Crystal; Symmetry; Case; Method; Result; experimental value
tetragonal spinel Zn₂GeO₄; -; at 300 K; DFT (r2SCAN); "κ_lat (a axis) 11 W/m·K; lattice thermal conductivity κ_l in the b direction 11 W/m·K; κ_ph ∥ c 12 W/m·K"; -
ScCuSrS₃; #63; at 600 K; DFT (r2SCAN); "κ_lat (a axis) 2.0 W/m·K; lattice thermal conductivity κ_l in the b direction 1.1 W/m·K; κ_ph ∥ c 1.2 W/m·K"; -
Sc₂Ba₃H₂O₅; #139; at 300 K; DFT (r2SCAN); "κ_lat (a axis) 8.0 W/m·K; lattice thermal conductivity κ_l in the b direction 8.0 W/m·K; κ_ph ∥ c 3.0 W/m·K"; -
MgAgAs-type NiErSb; -; at 300 K; DFT (r2SCAN); "κ_lat 10 W/m·K; isotope-pure lattice thermal conductivity (LTC) 11 W/m·K; lattice thermal conductivity at a crystallite size of 100 nm 6.8 W/m·K; lattice thermal diffusivity (D_lat) 5.3 mm²/s; C_V/V 1.94 MJ/(m³ K); heat-capacity-weighted anharmonic phonon linewidth as a percentage of frequency 0.93"; thermal conductivity = 4 W/(m K) (polycrystal, 295 K, less the electrons' part, laser flash with Dulong-Petit heat capacity)
Ni₂MgO₃; #71; at 600 K; r²SCAN+U; "κ_lat 15 W/m·K; isotope-pure lattice thermal conductivity (LTC) 15 W/m·K; lattice thermal conductivity at a crystallite size of 100 nm 7.9 W/m·K; lattice thermal diffusivity (D_lat) 3.5 mm²/s; C_V/V 4.23 MJ/(m³ K); heat-capacity-weighted anharmonic phonon linewidth as a percentage of frequency 2.9"; -
anti-PbCl2-type Cs₂Se; -; at 300 K; r²SCAN+rVV10; "κ_lat (a axis) 0.38 W/m·K; lattice thermal conductivity κ_l in the b direction 0.41 W/m·K; κ_ph ∥ c 0.46 W/m·K"; -
ZnMgSe₂; #156; at 300 K; r²SCAN+rVV10; "κ_lat (a axis) 14 W/m·K; lattice thermal conductivity κ_l in the b direction 14 W/m·K; κ_ph ∥ c 12 W/m·K"; -
rocksalt SrPo; -; at 600 K; r²SCAN+rVV10; "κ_lat 3.2 W/m·K; isotope-pure lattice thermal conductivity (LTC) 3.2 W/m·K; lattice thermal conductivity at a crystallite size of 100 nm 2.4 W/m·K; lattice thermal diffusivity (D_lat) 3.0 mm²/s; C_V/V 1.04 MJ/(m³ K); heat-capacity-weighted anharmonic phonon linewidth as a percentage of frequency 3.0"; -
m-MgB₁₂C₂; -; at 600 K; DFT (r2SCAN); "κ_lat 20 W/m·K; isotope-pure lattice thermal conductivity (LTC) 21 W/m·K; lattice thermal conductivity at a crystallite size of 100 nm 14 W/m·K; lattice thermal diffusivity (D_lat) 4.5 mm²/s; C_V/V 4.37 MJ/(m³ K); heat-capacity-weighted anharmonic phonon linewidth as a percentage of frequency 0.69"; -
post-perovskite SnCaO₃; -; at 300 K; DFT (r2SCAN); "κ_lat 13 W/m·K; isotope-pure lattice thermal conductivity (LTC) 13 W/m·K; lattice thermal conductivity at a crystallite size of 100 nm 8.9 W/m·K; lattice thermal diffusivity (D_lat) 4.8 mm²/s; C_V/V 2.67 MJ/(m³ K); heat-capacity-weighted anharmonic phonon linewidth as a percentage of frequency 1.5"; SnCaO3 (Pnma): thermal conductivity = 0.03 W/(cm K) (ceramic, 337.4 K, sample density 5.08 g/cm3, water absorption 0.57%, longitudinal heat flow)
ZnSeO₃; #61; at 300 K; DFT (r2SCAN); "κ_lat (a axis) 3.2 W/m·K; lattice thermal conductivity κ_l in the b direction 2.3 W/m·K; κ_ph ∥ c 1.9 W/m·K"; -
CoLaSrO₄; #63; at 300 K; r²SCAN+U; "κ_lat (a axis) 4.6 W/m·K; lattice thermal conductivity κ_l in the b direction 3.5 W/m·K; κ_ph ∥ c 4.9 W/m·K"; -